silver orthothiophosphate (P-43n, cubic), electron transport by r²SCAN + SOC -> Seebeck coefficient at 600 K (doping 1e+18 per cm³) -401 μV/K, Seebeck coefficient at 600 K (doping 1e+19 per cm³) -211 μV/K, Seebeck coefficient at 600 K (doping 1e+20 per cm³) -73 μV/K
hexagonal molybdenum monophosphide, ε_biax = -1% in the (11-20) plane by r²SCAN -> lowest optical phonon at the zone centre (negative if imaginary) 408.7 cm⁻¹, electron-phonon coupling constant λ 0.276, electrons' mean free path at 300 K 10.91 nm
Pt4Pd3Sb (C2/m, monoclinic) by r²SCAN -> lattice constant a 5.664 Å, lattice constant b 5.664 Å, lattice constant c 8.328 Å
lanthanum orthotantalate (Cmc21, orthorhombic) by r²SCAN+D3(BJ)-ATM -> mean electronic relative permittivity 4.692, long-wavelength refractive index (mean over directions) 2.166 [experiment: LaTaO4 (monoclinic P21/c): electronic permittivity 4.63 (ceramic, 300 K, infrared reflectivity fit)]
Ni6RuPt (P4/mmm) by r²SCAN -> shear modulus 95.3 GPa, Young's modulus 250 GPa, Poisson ratio 0.31, density 11.4 g/cm³, hydrostatic bulk modulus 220 GPa, universal anisotropy index 0.73
Ta6Nb3Mo (P21/m, monoclinic) by r²SCAN -> elastic constant (C44) 59.7 GPa, elastic constant (C55) 59.8 GPa, elastic constant (C66) 55.1 GPa, elastic constant (C15) 5.8 GPa, elastic constant (C25) -6.9 GPa, elastic constant (C35) -0.8 GPa
Ag2CdSiSeTe3 (Cm), -3.6% biaxial strain in the (100) plane by LDA (remark: without LO-TO splitting) -> top optical phonon 396 cm⁻¹
CsHfReN4 (0001) (R-3m, rhombohedral) by r²SCAN+rVV10 -> surface ionization energy 3.5 eV
rhombohedral molybdenum(IV) sulfide, T/K = 600 by r²SCAN+rVV10 -> median speed (heat carriers along the best direction) 3.2 km/s, median lifetime (heat carriers along the best direction) 14 ps
In4BiSb3S4 (P1, triclinic) by HSE06+D3(BJ) -> mean electron mass 0.17 electron masses
zincblende SiGe (F-43m, cubic), P-Sb pair (P_Ge–Sb_Si), ordered alloy phase by HSE -> binding energy (positive if they attract) (P_Ge(+1) + Sb_Si(+1) + e⁻ → P_Ge–Sb_Si(+1)) -0.01 eV, binding energy (positive if they attract) (P_Ge(+1) + Sb_Si(+1) + 2 e⁻ → P_Ge–Sb_Si(0)) 0.48 eV
NaDyNiWO6 (P21) by r²SCAN+U -> rms displacement at 298 K (Na, a) 0.106 Å, rms displacement at 298 K (Na, b) 0.112 Å, rms displacement at 298 K (Na, c) 0.113 Å, rms displacement at 298 K (Dy, a) 0.067 Å, rms displacement at 298 K (Dy, b) 0.064 Å, rms displacement at 298 K (Dy, c) 0.067 Å
dipotassium hexabromoosmate (C2/m, monoclinic) by HSE -> calculated band gap 1.3 eV
Ba5Bi2O2 (P4/mmm) by HSE06 + SOC -> undoped Seebeck coefficient (a, 300 K) 262 μV/K, undoped Seebeck coefficient (a, 600 K) 178 μV/K, undoped Seebeck coefficient (a, 900 K) 143 μV/K, undoped Seebeck coefficient (c, 300 K) -341 μV/K, undoped Seebeck coefficient (c, 600 K) -214 μV/K, undoped Seebeck coefficient (c, 900 K) -150 μV/K
Fr2KMn2F7 (I4/mmm) by r²SCAN+U -> largest spin moment within a sphere 4.21 μB
C11H9NO2 (P-1, triclinic) by r²SCAN+rVV10 -> elastic constant (C11) 20.5 GPa, elastic constant (C12) 12.6 GPa, elastic constant (C13) 11.2 GPa, elastic constant (C22) 15.5 GPa, elastic constant (C23) 8.2 GPa, elastic constant (C33) 31.0 GPa
Cu2Au2Zn (C2/m, monoclinic) by r²SCAN -> shear modulus 29.1 GPa, Young's modulus 82.0 GPa, Poisson ratio 0.41, density 13.5 g/cm³, hydrostatic bulk modulus 148 GPa, universal anisotropy index 2.3
TlMgMnCl5 (C2/c) by r²SCAN+U+rVV10 -> mean Bader basin volume (Tl) 31.0 Å³, mean Bader basin volume (Mg) 5.6 Å³, mean Bader basin volume (Mn) 14.1 Å³, mean Bader basin volume (Cl) 31.7 Å³
LaCu0.875Al0.125O3 (R-3c), random alloy by r²SCAN -> energy of formation -2.4 eV per atom
CuCdZnF6 (C2/c) by r²SCAN+U -> energy above hull 34 meV/atom, density 5.19 g/cm³
NiAlCrO4 (P4122, tetragonal) by r²SCAN+U -> mean electron mass 1.90 electron masses
Ti3MoIn2 (Cmmm, orthorhombic) by r²SCAN -> states at the Fermi level per eV per atom of its element (Ti 3d) 0.60, states at the Fermi level per eV per atom of its element (Mo 4d) 0.12, states at the Fermi level per eV per atom of its element (In 5s) 0.004, states at the Fermi level per eV per atom of its element (In 5p) 0.071
Zr3Co3Ga (Cmcm, orthorhombic) by r²SCAN -> elastic constant (C44) 54.2 GPa, elastic constant (C55) 47.4 GPa, elastic constant (C66) 57.2 GPa
C34H30O8 (P-1, triclinic) by r²SCAN+rVV10 -> electron density of states mass 3.3 m_e, effective density of conduction states at 300 K 1.5e+20 per cm³, distance to the next conduction band 0.35 eV, hole mass 4.0 m_e, hole density of states mass 7.1 m_e, effective density of valence states at 300 K 4.7e+20 per cm³
AcSeBr (P21/c) by r²SCAN+rVV10 -> calculated band gap 3.1 eV
Tl2Cu5Cm3S8 (Cm, monoclinic) by r²SCAN -> volume 21 Å³ per atom
LiBeP (100) (P4/nmm, tetragonal), terminated by LiBeP over LiBeP by r²SCAN -> surface energy 0.8 J/m²
LaMnC2 (Amm2, orthorhombic) by r²SCAN -> net moment 0.6 μB per atom
bismuth triselenide (R-3m, rhombohedral), start: HSE06 by G₀W₀@HSE06 with spin-orbit coupling -> margin of the class by G0W0 0.09 eV, inversion energy by G0W0 (negative if inverted) -0.09 eV
Sc2TiZnO (P4/mmm, tetragonal) by r²SCAN (remark: metallic, and in good metals electrons carry most of the heat) -> bulk over shear modulus 1.72, longitudinal sound speed 6.65 km/s, transverse sound speed 3.81 km/s, mean sound speed 4.23 km/s, Debye temperature 505 K, minimum lattice thermal conductivity 1.3 W/(m K)
amorphous Zn54Ga29Al17 oxide by r²SCAN+rVV10 (remark: a learned potential made the glass; this method failed its lab check; its conductivities tend to be low) -> Allen-Feldman thermal conductivity (100 K) 0.440 W/(m K), Allen-Feldman thermal conductivity (150 K) 0.569 W/(m K), Allen-Feldman thermal conductivity (200 K) 0.655 W/(m K), Allen-Feldman thermal conductivity (250 K) 0.715 W/(m K), Allen-Feldman thermal conductivity (400 K) 0.809 W/(m K), Allen-Feldman thermal conductivity (500 K) 0.839 W/(m K)
R-3m Ba3V2O8(01-12) on Pnma CaSnO3(001) by r²SCAN+rVV10 with HSE06 band edges -> valence offset (film less substrate) -0.36 eV, conduction offset (film less substrate) 0.78 eV